First-principles data

| formula | symmetry | functional | result | measured |
|---|---|---|---|---|
| alpha-quartz-type gallium(III) arsenate | P3121 | revTPSS | isotropic shear modulus 20.9 GPa; Young's modulus (isotropic average) 50.7 GPa; orientation-averaged Poisson's ratio 0.211; single-crystal elastic constant C11 45.5 GPa; single-crystal elastic constant C12 14.5 GPa; single-crystal elastic constant C13 17.7 GPa | C11 59.3 GPa (by Brillouin spectroscopy, on a single crystal), C12 21.1 GPa (single crystal, Brillouin spectroscopy) |
| rock salt titanium(IV) carbide | Fm-3m | r²SCAN+D4 | isotropic shear modulus 196 GPa; Young's modulus (isotropic average) 473 GPa; orientation-averaged Poisson's ratio 0.205; single-crystal elastic constant C11 541 GPa; single-crystal elastic constant C12 130 GPa; single-crystal elastic constant C13 130 GPa | shear modulus 186 GPa (single crystal, 298 K, carbon-deficient, C/Ti 0.91), Young's modulus 450 GPa (refractory fibre), Poisson's ratio 0.187, C11 512 GPa (single crystal), C12 113 GPa (NaCl structure) |
| HoMnO3 | P63cm | r²SCAN0 | isotropic shear modulus 86.9 GPa; Young's modulus (isotropic average) 225 GPa; orientation-averaged Poisson's ratio 0.298; single-crystal elastic constant C11 256 GPa; single-crystal elastic constant C12 126 GPa; single-crystal elastic constant C13 142 GPa | - |
| infinite-layer LaNiO2 | - | vdW-DF2 | isotropic shear modulus 52.5 GPa; Young's modulus (isotropic average) 139 GPa; orientation-averaged Poisson's ratio 0.320; single-crystal elastic constant C11 242 GPa; single-crystal elastic constant C12 123 GPa; single-crystal elastic constant C13 53.6 GPa | - |
| cubic niobium(III) nitride | - | PBE | isotropic shear modulus 128 GPa; Young's modulus (isotropic average) 338 GPa; orientation-averaged Poisson's ratio 0.318; single-crystal elastic constant C11 669 GPa; single-crystal elastic constant C12 130 GPa; single-crystal elastic constant C13 130 GPa | shear modulus 165 GPa (Voigt average of elastic constants measured by neutron scattering), Young's modulus 360 GPa (cubic, 298 K), Poisson's ratio 0.26 (sound velocity), C11 608 GPa (295 K, neutron scattering), C12 134 GPa (295 K, neutron scattering) |
| L12 ZrRh3 | Pm-3m | HSE06+D3 | isotropic shear modulus 153 GPa; Young's modulus (isotropic average) 385 GPa; orientation-averaged Poisson's ratio 0.259; single-crystal elastic constant C11 416 GPa; single-crystal elastic constant C12 192 GPa; single-crystal elastic constant C13 192 GPa | - |
| rock-salt CrN | Fm-3m | PBE+D3 | isotropic shear modulus 159 GPa; Young's modulus (isotropic average) 397 GPa; orientation-averaged Poisson's ratio 0.250 | Young's modulus 400 GPa (298 K); CrN (Fm-3m): Poisson's ratio 0.22 (film) |
| AlB2-type chromium diboride | - | revPBE+D3 | isotropic shear modulus 215 GPa; Young's modulus (isotropic average) 513 GPa; orientation-averaged Poisson's ratio 0.195; single-crystal elastic constant C11 657 GPa; single-crystal elastic constant C12 148 GPa; single-crystal elastic constant C13 119 GPa | shear modulus 175 GPa (single crystal, 300 K, rectangular parallelepiped resonance), Young's modulus 540 GPa, Poisson's ratio 0.207 (300 K, Hill average of measured elastic constants), C11 583.7 GPa (single crystal, 300 K, rectangular parallelepiped resonance), C12 117.3 GPa (single crystal, 300 K, rectangular parallelepiped resonance), C13 119.7 GPa (single crystal, 300 K, rectangular parallelepiped resonance) |
| molybdenum boron carbide | Cmcm | LAK | isotropic shear modulus 187 GPa; Young's modulus (isotropic average) 469 GPa; orientation-averaged Poisson's ratio 0.253; single-crystal elastic constant C11 537 GPa; single-crystal elastic constant C12 201 GPa; single-crystal elastic constant C13 200 GPa | Young's modulus 460 GPa (orthorhombic) |
| A15 trichromium silicide | - | rev-vdW-DF2 | isotropic shear modulus 157 GPa; Young's modulus (isotropic average) 390 GPa; orientation-averaged Poisson's ratio 0.245; single-crystal elastic constant C11 494 GPa; single-crystal elastic constant C12 135 GPa; single-crystal elastic constant C13 135 GPa | shear modulus 137 GPa, Young's modulus 351 GPa, Poisson's ratio 0.286, C11 415.5 GPa (single crystal, ultrasonic wave speeds), C12 98.7 GPa |
| gadolinium orthoferrite (GdFeO3) | - | HSE06+D3 | isotropic shear modulus 93.9 GPa; Young's modulus (isotropic average) 244 GPa; orientation-averaged Poisson's ratio 0.299; single-crystal elastic constant C11 311 GPa; single-crystal elastic constant C12 148 GPa; single-crystal elastic constant C13 153 GPa | - |
| samarium scandium oxide | Pnma | HSE06 | isotropic shear modulus 90.3 GPa; Young's modulus (isotropic average) 231 GPa; orientation-averaged Poisson's ratio 0.282; single-crystal elastic constant C11 318 GPa; single-crystal elastic constant C12 121 GPa; single-crystal elastic constant C13 129 GPa | - |